Calculated properties

A hole trapped by its own lattice distortion in Ca3In2As4 (space group Pnnm) was studied in r2SCAN+rVV10 (remark: no self-trapped carrier was found), where its trapping energy equals 0.00 eV.
AlFBrI (space group R3m) was studied in HSE06+D3, where its calculated minimum direct band gap equals 2.118 eV.
Within DFT (PBEsol), Ag4PtAu (space group P-3m1) (4 + 4 superlattice) is found to have a N(E) within ~0.4 eV of E_F of 0.310 states/eV per atom.
Mg4ZnS2Se3 (space group Imm2) (-1.5% biaxial strain in the (001) plane) was studied in DFT (r2SCAN), where its E_strain equals 1.965 meV atom⁻¹ and its average in-plane normal stress (+ tensile, − compressive) equals -0.887 GPa.
Within DFT (r2SCAN), ZrNiSn (space group P-62m) is found to have an energy cost of the most favourable interchange of two atoms of different species of 1.51 eV.
CaTe (space group P63/mmc) was studied in hybrid DFT (HSE06), where its calculated band gap equals 2.43 eV. In experiments on CaTe (Fm-3m), the optical gap is 4.1 eV.
Within r2SCAN+rVV10 with HSE06 band edges, a rhombohedral CaCN2(01-12)/α-CaF2(110) stack is found to have a valence band offset E_v(film) − E_v(substrate) of 4.63 eV and a conduction band offset E_c(film) − E_c(substrate) of -0.01 eV.
BiGaO3 (space group R3c) was studied in DFT (r2SCAN), where its mean Bi on-site force constant equals 190 N/m, its mean Ga on-site force constant equals 249 N/m and its mean O on-site force constant equals 172 N/m.